Calculated properties

We ran HSE06 on trigonal Cd$_3$Se$_2$Te [#156] (+3% biaxial strain in the (0001) plane, other dimensions held) and found that its lowest optical phonon frequency at Γ (imaginary shown as negative) is 21.88 cm-1. When the (101) surface of AgMgVO4 [Pnma] is calculated with the study of adsorption in HSE06+D4 (starting from r²SCAN's structures), the adsorption energy E$_{ads}$ of OH calculated using HSE06 with the D4 dispersion correction is 1.16 eV. We ran PET-OMAD-S+D3(BJ) (machine-learned potential) on an ultrathin sheet of monoclinic CaCdI$_4$ [#12] (2 layers) and found that its cleaving energy is 0.35 J/m². We ran r2SCAN on trigonal HfNb$_5$C$_3$N$_3$ [#156] and found that its cell length a is 3.065 Å and its c is 16.41 Å. When hexagonal Hf$_3$Nb$_3$CoSb$_2$ [#189] is calculated with r2SCAN, the bulk modulus K is 155 GPa. Measurements on unstrained Ta (Im-3m) find a volume of 18.06 Å³/atom (diffraction). When Ta [Im-3m] (-0.5% biaxial strain in the (111) plane) is calculated with optB86b-vdW, the volume is 17.9 Å³/atom. When tetragonal LaRhGeO [#129] is calculated with r2SCAN, the interband imaginary permittivity ε″ at 0.5 eV is 0.62, the interband imaginary permittivity ε″ at 0.75 eV is 0.17, the interband imaginary permittivity ε″ at 1 eV is 4.9, the interband imaginary permittivity ε″ at 1.25 eV is 11, the interband imaginary permittivity ε″ at 1.5 eV is 12 and the interband imaginary permittivity ε″ at 2 eV is 15. When orthorhombic Na$_2$BO$_2$(OH) [#62] (at 300 K) is calculated with r2SCAN, the volumetric heat capacity at constant volume is 2.48 MJ/(m³ K). In experiments on CsBrF6 (R-3), the volume is 17.48 Å³/atom (diffraction). We ran optB88-vdW on rhombohedral CsBrF$_6$ [#166] and found that its volume is 17.7 Å³/atom. We ran r²SCAN+rVV10 on orthorhombic Sn$_3$As [#25] and found that its hyperbolic window width is 0.00 eV and its mean imaginary part of the interband dielectric function from 800 to 2500 nm is 63. When rhombohedral Sr$_2$Pd$_7$ [#166] is calculated with r2SCAN, the shear elastic modulus is 40.9 GPa, the Young's modulus (Y) is 109 GPa, the Poisson's ratio σ is 0.33, the D$_{calc}$ is 8.89 g/cm^3 and the inverse volume compressibility is 109 GPa. When Pmn21 Cu3AsS4(110) on Ibam SiSe2(100) is calculated with r²SCAN+rVV10 with HSE06 band edges, the band offset VBM(Cu$_3$AsS$_4$) − VBM(SiSe$_2$) is 1.18 eV and the band offset CBM(Cu$_3$AsS$_4$) − CBM(SiSe$_2$) is -0.51 eV. In the lab, HfCl4 (P2/c) shows a formation enthalpy of -991.6 kJ/mol, or -2.055 eV/atom. When monoclinic HfCl$_4$ [#13] is calculated with r²SCAN+rVV10, the formation energy per atom is -2.17 eV/atom. When orthorhombic Ho$_2$Mg [#63] is calculated with r²SCAN+rVV10, the shear elastic modulus is 18 GPa and the Young's modulus (Y) is 48 GPa. When the (100) monoclinic NaZn(SO$_4$)F surface [#15] (O-terminated, with O and NaZnSF beneath, from the bulk band edges) is calculated with HSE06, the VBM depth below vacuum is 8.66 eV. We ran PBEsol+U on tetragonal EuIr$_4$In$_2$Ge$_4$ [#121] and found that its highest LO frequency of the IR-active modes is 324 cm-1.